DFT (r2SCAN) gives HoRhGe (Pnma) an average volume per atom of 18.4 Å^3/atom.

r²SCAN+rVV10 predicts that a film of KSmS2 (10-14) (R-3m) on CuBSe2 (110) (I-42d) has an ideal work of separation (W_sep) of 0.41 J/m^2, a shortest distance across the interface of 1.82 Å and a dipole-induced potential shift at the interface of -1.23 eV.

rVV10 gives Co3NCl2I (Pm) (remark: doubtful: two programs disagree under rVV10) a D(E) averaged from about 0.2 eV below to about 0.2 eV above E_F of 0.490 states/eV per atom and a degree of spin polarisation around E_F of 6.71 %.

r²SCAN+D3(BJ) gives a 2D sheet of 4Hb-tantalum disulfide (1-layer) a cleavage energy of 0.55 J/m^2.

DFT (r2SCAN) predicts that Sc2Ir3Ga9 (Cmcm) has a D(E_F) with spin-orbit interaction of 0.26 per eV per atom.

DFT (r2SCAN) gives TbDy2YN4 (P2/m) (remark: 4f levels left out) a ΔE_hull of 1 meV atom⁻¹ and a volumetric mass density of 8.88 g/cm³.

r²SCAN+rVV10 predicts that a (110)-oriented AcVO4 surface (P21/c) has a surface ionization potential (IP) of 7.17 eV.

DFT (r2SCAN) predicts that V5GaC2 (Immm) has a perceptual lightness L* of 78, a CIE 1976 a* coordinate of 1, a CIELAB yellow-blue coordinate b* of 1 and a CIE 1976 a,b chroma of 2.

DFT-PBEsol gives Mn substituting for Mg (next to 5 Au, 3 In and 6 Mg) in Mg4Au3In (R-3m) (25% Mn) a D(E) averaged from about 0.4 eV below to about 0.4 eV above E_F of 0.377 states/eV per atom, a degree of spin polarisation around E_F of -18.27 %, a cell spin magnetic moment of 3.647 μB and a maximum site-projected spin moment of 3.704 μB.

In experiments on unstrained ErTiSi (P4/nmm), the ordered moment is 8.4 μB (for Er, 2 K, neutron powder diffraction). DFT (r2SCAN) predicts that ErTiSi (P4/nmm) (+2.4% equibiaxial strain in (110)) (remark: doubtful: the cell isn't fully relaxed) has a D(E) averaged from about 0.2 eV below to about 0.2 eV above E_F of 1.478 states/eV per atom, a degree of spin polarisation around E_F of -52.12 %, a maximum site-projected spin moment of 2.998 μB, an elastic strain energy of -109.7 meV atom⁻¹ and an average of the two in-plane principal stresses (tension taken as positive) of 5.184 GPa.

DFT (r2SCAN) predicts that Ba2Pd6CuSi (C2/m) has an electric field gradient (EFG) V_zz at barium nuclei of -1.97 ×10²¹ V/m², a (V_xx − V_yy)/V_zz at the Ba site of 0.77, an absolute value of the nuclear quadrupole coupling constant of barium of 11.2 MHz, a highest nuclear quadrupole resonance frequency of barium of 6.14 MHz, an electric field gradient (EFG) V_zz at copper nuclei of -5.12 ×10²¹ V/m² and a (V_xx − V_yy)/V_zz at the Cu site of 0.17.

r²SCAN+rVV10 gives Tl5Rh2Cl12 (C2/m) a band center ε_3p − E_F of occupied Cl states of -3.67 eV.

In the lab, K2TeI6 (P21/c) shows an optical gap of 1.38 eV (optical). hybrid DFT (HSE06) gives potassium hexaiodotellurate (K2TeI6) (P21/c) a calculated minimum vertical gap between the valence and conduction bands of 2.42 eV, a calculated electronic band gap E_g with SOC included of 1.90 eV and a calculated E_g^dir (with SOC) of 1.96 eV.

r²SCAN+rVV10 predicts that Y3SiN2 (Pmmn) has a volumetric mass density of 5.11 g/cm³, an E_hull (compound itself excluded from the hull) of 137 meV atom⁻¹, an E_coh of 6.10 eV atom⁻¹ and a total DOS at the Fermi energy of 0.22 per eV per atom.

hybrid DFT (HSE06) predicts that a (0001)-oriented CoSn(BO3)2 surface (R-3) (top layer a half-occupied layer of Co, then BO3, from the bulk band edges) has a surface ionization potential (IP) of 6.30 eV.

DFT (r2SCAN) predicts that K2LiSnF6 (R-3m) has a ΔE_hull of 80 meV atom⁻¹, an E_coh of 4.05 eV atom⁻¹, a volumetric mass density of 3.29 g/cm³ and an E_form (SOC) of -2.866 eV atom⁻¹.

DFT (r2SCAN) gives Li2RhGe2 (R-3m) an electric field gradient (EFG) V_zz at germanium nuclei of 11.0 ×10²¹ V/m², a (V_xx − V_yy)/V_zz at the Ge site of 0.00, an absolute value of the nuclear quadrupole coupling constant of germanium of 52.3 MHz and a highest nuclear quadrupole resonance frequency of germanium of 8.71 MHz.

hybrid DFT (HSE06) predicts that Pb2US4I (C2/m) has a calculated minimum vertical gap between the valence and conduction bands of 1.59 eV.

DFT (r2SCAN) predicts that RhAs4 (P21/c) has a free-carrier plasma energy without interband screening of 3.51 eV, a lowest unscreened intraband plasma energy over electric-field directions of 1.66 eV, a lowest plasmon energy of 19.94 eV, an absorptance averaged over the solar spectrum in the opaque limit of 53 %, a visible light transmission (VLT) through a 10 nm film of 27 % and a width of the hyperbolic frequency range of 0.12 eV.

DFT (LDA) predicts that In2Al3As2Sb3 (Imm2) has an average volume per atom of 27.9 Å^3/atom.

DFT (r2SCAN) gives Sc3Ir4Sn (R-3m) a D(E_F) with spin-orbit interaction of 0.35 per eV per atom.

DFT (r2SCAN) predicts that Ca[B(OH)4]2·2H2O (P2/c) has a bandgap (r2SCAN, SOC not included) of 6.24 eV.

HSE06 + SOC gives n-type conduction in ZnSbF7 (Imma) an absolute Seebeck coefficient S(T = 600 K) at doping level N = 1e+18 cm⁻³ of -540 μV K⁻¹, an absolute Seebeck coefficient S(T = 600 K) at doping level N = 1e+19 cm⁻³ of -343 μV K⁻¹, an absolute Seebeck coefficient S(T = 600 K) at doping level N = 1e+20 cm⁻³ of -160 μV K⁻¹ and an absolute Seebeck coefficient S(T = 600 K) at doping level N = 1e+21 cm⁻³ of -46 μV K⁻¹.

DFT (r2SCAN) gives Tl2MnTe3O12 (R-3m) an avg. Bader vol. (Tl) of 29.8 Å^3, an avg. Bader vol. (Mn) of 6.6 Å^3, an avg. Bader vol. (Te) of 8.4 Å^3 and an avg. Bader vol. (O) of 13.3 Å^3.

HSE06 + SOC predicts that electrons in MgRuSn4 (I4/mcm) has an absolute Seebeck coefficient S(T = 300 K) at doping level N = 1e+18 cm⁻³ of 6 μV K⁻¹, an absolute Seebeck coefficient S(T = 300 K) at doping level N = 1e+19 cm⁻³ of 6 μV K⁻¹, an absolute Seebeck coefficient S(T = 300 K) at doping level N = 1e+20 cm⁻³ of 3 μV K⁻¹ and an absolute Seebeck coefficient S(T = 300 K) at doping level N = 1e+21 cm⁻³ of -20 μV K⁻¹.

RPA+ on HSE06's orbitals gives La(i) diffusion in 4H-silicon carbide (3+ charge state) (remark: this method missed its lab check) a hopping barrier within the (0 0 1) plane of 2.61 eV.

r²SCAN+U gives Sr3Ni2O5 (Immm) an electron effective mass of 0.84 m0.

DFT (r2SCAN) predicts that Ca2ZrSi4O12 (P21/m) has a ΔE_hull of 12 meV atom⁻¹, an E_coh of 6.57 eV atom⁻¹ and a volumetric mass density of 3.09 g/cm³.

r²SCAN+rVV10 gives amorphous Hf/Ti-doped Ta2O5 (11 cation % Hf and 6 cation % Ti) (remark: a learned potential made the glass) a gravimetric density of 7.460 g/cm³, a Young modulus of 98.632 GPa, a mean number of nearest neighbours around a cation of 5.724, a bond length averaged over all bonds of 1.977 Å and a formation energy E_f of -3.102 eV atom⁻¹.

r²SCAN + SOC predicts that Fe6Ni5Ir (Cmmm) has a MAE density of 1.90 MJ/m³, a MCA energy of 0.15 meV per magnetic atom, an anisotropy field B_a of 2.7 T, a magnetic hardness parameter of 0.86, an upper bound on (BH)_max of 643 kJ/m³ and a μ₀M_spin of 1.80 T.

DFT (r2SCAN) gives electron self-trapping in sodium gallate (NaGaO2) (Pna21) (remark: no self-trapped carrier was found) a self-trapping energy of 0.00 eV.

hybrid DFT (HSE06) predicts that a Ge-on-In antisite defect in In2GeSe (I-42d) has a (+/0) defect level above the top of the valence band of 0.49 eV and a (+/0) defect level below the bottom of the conduction band of 0.00 eV.